First-principles data

Compound  Symmetry  Case  Method  Remark  Result  measured
orthorhombic ScTi5N3  No. 74  neutral vacancy on the N sublattice  r2SCAN  -  change of the net moment by a vacancy 0.00 μB  -
orthorhombic Rb3TaS4  No. 62  300 K  r²SCAN+rVV10  -  frequency below which heat is carried (50%) 25 cm-1; frequency below which heat is carried (90%) 80 cm-1  -
monoclinic NbB3  No. 15  -  r2SCAN  -  volume 8.7 Å³ per atom  -
tetragonal Al2SbAs  No. 115  -  HSE06 + SOC  -  undoped carriers of each sign (600 K) 2e+14 per cm³; undoped carriers of each sign (900 K) 1.9e+16 per cm³  -
orthorhombic BaSi6  No. 63  -  r2SCAN  -  plasma energy 4.4 eV; root mean square Fermi speed 0.64 ×10⁶ m/s; states of both spins at Fermi level 0.36 per eV per atom; electron phonon coupling lambda 0.64; transport electron phonon coupling 0.59; phonon energy below which half of the transport coupling lies 19 meV  -
cubic LaAlO3  Pm-3m  -  HSE06  -  magnetic moment 0.00 μB per atom  -
tetragonal MoZnSn4  No. 140  -  r2SCAN  -  states at the Fermi level per eV per atom of its element (Mo 4d) 1.67; states at the Fermi level per eV per atom of its element (Zn 3d) 0.020; states at the Fermi level per eV per atom of its element (Sn 5s) 0.047; states at the Fermi level per eV per atom of its element (Sn 5p) 0.38  -
trigonal FeInIrO6  No. 163  -  r²SCAN+U  -  bulk over shear modulus 2.30; longitudinal sound speed 6.10 km/s; transverse sound speed 3.20 km/s; mean sound speed 3.58 km/s; Debye temperature 476 K; minimum lattice thermal conductivity 1.4 W/(m K)  -
orthorhombic La2Co2AlC  No. 71  -  r2SCAN  -  mean on site force constant (La) 80 N/m; mean on site force constant (Co) 165 N/m; mean on site force constant (Al) 111 N/m; mean on site force constant (C) 229 N/m  -
GaS  P-6m2  at 300 K  r²SCAN+rVV10  -  frequency below which heat is carried in 100 nm grains (50%) 85 cm-1; frequency below which heat is carried in 100 nm grains (90%) 145 cm-1  -
hexagonal caesium dichlorobromide (CsBrCl2)  No. 194  ε_biax = +1% in the (0001) plane  PBE0  -  calculated smallest direct gap 4.702 eV  -
orthorhombic Ba4MgSi2N6  No. 70  p-type conduction  r²SCAN + SOC  -  Seebeck coefficient at 300 K (doping 1e+18 per cm³) 712 μV/K; Seebeck coefficient at 300 K (doping 1e+19 per cm³) 514 μV/K; Seebeck coefficient at 300 K (doping 1e+20 per cm³) 318 μV/K; Seebeck coefficient at 300 K (doping 1e+21 per cm³) 128 μV/K  -
CsVF3  P63/mmc  -  r²SCAN+U  -  largest atomic moment 2.21 μB; magnetisation 0.00 T; lead of parallel spins over the best other order -122 meV per magnetic atom  -
monoclinic Sc6GeP2S3  No. 12  -  r2SCAN  -  reflectance (450 nm) 33 %; reflectance (550 nm) 35 %; reflectance (633 nm) 36 %; reflectance (650 nm) 36 %  -
monoclinic Rb2AcYS4  No. 10  in the Rb2AcYSe4 lattice  r2SCAN  -  lowest optical phonon at the zone centre (negative if imaginary) 44.84 cm⁻¹; mean electronic relative permittivity 4.050; long-wavelength refractive index (mean over directions) 2.012  -
triclinic copper(II) metavanadate (CuV2O6)  No. 2  ε_[001] = -1%, uniaxial  HSEsol  -  largest spin moment on one atom 0.738 μB  unstrained CuV2O6 (triclinic, P-1): ordered moment = 0.7 μB (for Cu, 0 K, powder neutron diffraction with NMR extrapolation)
tetragonal Cd2OSe  No. 122  F atom occupying a Se lattice site  HSE06  -  transition level above valence band (+1/0) 0.84 eV; transition level below conduction band (+1/0) 0.00 eV  -
monoclinic Li2LaBiSe4  No. 10  -  r²SCAN+rVV10  -  energy above hull 25 meV/atom; cohesive energy 3.99 eV/atom; density 5.69 g/cm³; formation energy with spin-orbit coupling -1.353 eV/atom  -
monoclinic Ti4PSe5  No. 12  -  r2SCAN  -  absorption of a small sphere in water (400 to 700 nm) 18 μm²/μm³; absorption of a small sphere in water (700 to 1350 nm) 6.9 μm²/μm³  -
reedmergnerite (NaSi3BO8)  -  300 K  r2SCAN  -  frequency below which heat is carried (50%) 67 cm-1; frequency below which heat is carried (90%) 381 cm-1  -
cubic RaSrBiFeO6  No. 216  -  r²SCAN+U  -  volume 14.0 Å³ per atom  -
monoclinic stannic oxide (SnO2)  No. 12  -  vdW-DF-cx  -  volume 14.2 Å³ per atom  SnO2 (P42/mnm): volume = 11.91 Å³/atom (diffraction)
monoclinic Ba3MoO6  No. 12  -  r2SCAN  -  electrons per atom (filled shells, Ba 5p) 5.9; band centre from the valence band top (filled shells, Ba 5p) -10.90 eV; electrons per atom (filled shells, Mo 4d) 3.4; band centre from the valence band top (filled shells, Mo 4d) -3.87 eV; electrons per atom (filled shells, O 2p) 5.1; band centre from the valence band top (filled shells, O 2p) -1.81 eV  -
rhombohedral TaCo3  No. 166  -  r2SCAN  -  interband ε2 (3 eV) 30; interband ε2 (5 eV) 11  -
half-Heusler zirconium nickel stannide  No. 216  p-type conduction  HSE06 + SOC  -  Seebeck coefficient at 600 K (doping 1e+18 per cm³) 264 μV/K; Seebeck coefficient at 600 K (doping 1e+19 per cm³) 476 μV/K; Seebeck coefficient at 600 K (doping 1e+20 per cm³) 288 μV/K; Seebeck coefficient at 600 K (doping 1e+21 per cm³) 109 μV/K  -
monoclinic Cs3Au3Tl  No. 12  -  r2SCAN  -  electrons per atom (filled shells, Cs 5p) 5.9; band centre from the Fermi level (filled shells, Cs 5p) -10.35 eV; electrons per atom (filled shells, Au 5d) 9.9; band centre from the Fermi level (filled shells, Au 5d) -4.04 eV; electrons per atom (filled shells, Tl 6s) 1.8; band centre from the Fermi level (filled shells, Tl 6s) -6.36 eV  -
CaRuAsF  P4/nmm  -  r2SCAN  -  resistivity at 300 K (a) 20 μΩ cm; resistivity at 300 K (c) 9000 μΩ cm  -
hexagonal Ba3InB9O18  No. 176  -  r2SCAN  -  electrons per atom (filled shells, B 2p) 1.1; band centre from the valence band top (filled shells, B 2p) -4.88 eV; electrons per atom (filled shells, O 2p) 5.0; band centre from the valence band top (filled shells, O 2p) -2.80 eV  -
tetragonal BaAgGa3  No. 107  -  PET-OMat-S (machine-learned potential)  without LO-TO splitting  highest zone-center phonon 149 cm⁻¹  -
monoclinic GaAl(PO4)2  No. 5  -  r2SCAN  -  largest Pockels coefficient 0.81 pm/V; largest n3r 2.85 pm/V; largest n3r over the permittivity along the field 0.66 pm/V  -
tetragonal Au2MnSn  No. 123  -  r2SCAN  -  mean Bader charge (Au) -0.76 e; mean Bader charge (Mn) 1.01 e; mean Bader charge (Sn) 0.50 e  -
monoclinic Mg2Te3  No. 15  -  r²SCAN+rVV10  -  electron effective mass 0.31 electron masses  -